Measurements on KH2PO4 (I-42d) find a band gap of 6.95 eV (298 K).
Q: What does HSE06 give for monoclinic potassium dihydrogen phosphate (#4)?
A: The computed bandgap energy is 7.3 eV.

Task: estimate the HSE06 result for orthorhombic RaPaO₃ (#62).
Answer: computed bandgap energy 1.8 eV

Task: estimate the GW (G0W0 from r2SCAN) result for monoclinic NaLiTi₂H₂F₁₂ (#15).
Answer: computed bandgap energy 9.3 eV

Q: What does r2SCAN give for orthorhombic YGa₃O₆ (#33)?
A: The computed bandgap energy is 3.6 eV.

Q: What does HSE06 give for SrSnSe2F (P4/nmm)?
A: The computed bandgap energy is 0.0 eV.

Task: estimate the GW (G0W0 from r2SCAN) result for cubic InMgF₃ (#221).
Answer: computed bandgap energy 5.2 eV

Q: What does r2SCAN give for Sc2GeS4 (Ima2)?
A: The computed bandgap energy is 1.2 eV.

Q: What does HSEsol give for Y2Pd4AlGa3 (Amm2)?
A: The computed bandgap energy is 0.0 eV.

Q: What does r2SCAN give for tetragonal HfCo₄As₂ (#136)?
A: The computed bandgap energy is 0.0 eV.

In the lab, Na3BiO4 (P2/c) shows a band gap of 2.61 eV (monoclinic, powder).
Q: What does an optimally tuned hybrid with spin-orbit coupling give for monoclinic Na₃BiO₄ (#13)?
A: The computed bandgap energy is 3.4 eV.

Q: What does r2SCAN give for monoclinic Pd₃Pt₄In₂ (#12)?
A: The computed bandgap energy is 0.0 eV.

Q: What does evGW0@PBEsol give for monoclinic sodium octafluorotantalate (Na₃TaF₈) (#15) (external pressure of 6 GPa)?
A: The computed bandgap energy is 10.2 eV.

Task: estimate the evGW@r2SCAN result for monoclinic Ba₄RhAsCl₂ (#10).
Answer: computed bandgap energy 1.5 eV

Q: What does HSE06 give for monoclinic chromium(II) chloride (CrCl₂) (#14)?
A: The computed bandgap energy is 3.5 eV.

Q: What does r2SCAN give for ZrTe (P-6m2) (-0.75% uniaxial strain along [11-20])?
A: The computed bandgap energy is 0.0 eV.

Task: estimate the HSE03+SOC result for triclinic C₁₀H₈Br₂Cl₂Sb₂Pt (#2).
Answer: computed bandgap energy 0.6 eV

Measurements on unstrained As2SSe2 (amorphous) find an optical gap of 1.62 eV (298 K, photon energy where absorption coefficient is about 8 cm-1, optical transmission).
Task: estimate the r2SCAN+D3(BJ) result for rhombohedral As₂SSe₂ (#166) (biaxial ε∥ = +1.5%, (0001) plane).
Answer: computed bandgap energy 0.5 eV

Task: estimate the HSE06 result for LuTaO4 (P2/c).
Answer: computed bandgap energy 6.0 eV

Q: What does evGW0@r2SCAN give for monoclinic NaHg₂GaS₄ (#5)?
A: The computed bandgap energy is 1.9 eV.

Task: estimate the HSE06 result for tetragonal CeThSe₂ (#141).
Answer: computed bandgap energy 0.0 eV

Task: estimate the rVV10 result for trigonal Mo₃S₅Te (#157) (lattice parameters set to Hf₃S₅Te values) (remark: doubtful: a control may not isolate what it is meant to, or may not be quite as described).
Answer: computed bandgap energy 0.0 eV

Q: What does HSE12s give for hexagonal FrYTe₂ (#194)?
A: The computed bandgap energy is 2.0 eV.

Task: estimate the PBEsol result for RbLiZrF6 (P312).
Answer: computed bandgap energy 7.1 eV

Task: estimate the HSE06 result for monoclinic Li₃Np₂TiS₆ (#12).
Answer: computed bandgap energy 1.1 eV

Task: estimate the HSE06 result for cubic NdPd₃S₄ (#223) (remark: 4f levels left out).
Answer: computed bandgap energy 0.0 eV

Task: estimate the HSE06 result for NaYO2 (C2/c).
Answer: computed bandgap energy 5.9 eV

Q: What does TASK give for tetragonal Mg₂PdH₄ (#139)?
A: The computed bandgap energy is 0.0 eV.

Measurements on SnS0.8Se0.2 (alloy, orthorhombic, Pnma) find a smallest direct gap of 1.2 eV (film, UV-Vis transmission).
Q: What does HSE06 give for rhombohedral Sn₅S₄Se (#166) (lattice parameters set to Pb₅S₄Se values)?
A: The computed bandgap energy is 0.0 eV.

In the lab, unstrained NbC0.5 (alloy, orthorhombic) shows a band gap of 0 eV (a metal, no gap).
Task: estimate the r2SCAN result for β-diniobium carbide (ε_[112̄0] = -2%, uniaxial).
Answer: computed bandgap energy 0.0 eV

Q: What does HSE06 give for tetragonal Tl₂VBr₅Cl (#107)?
A: The computed bandgap energy is 1.6 eV.

Q: What does HSE06 give for GaCl2 (Pnna)?
A: The computed bandgap energy is 4.5 eV.

Q: What does DD-RSH-CAM give for monoclinic NaLi₂Nb₃O₆ (#8)?
A: The computed bandgap energy is 2.6 eV.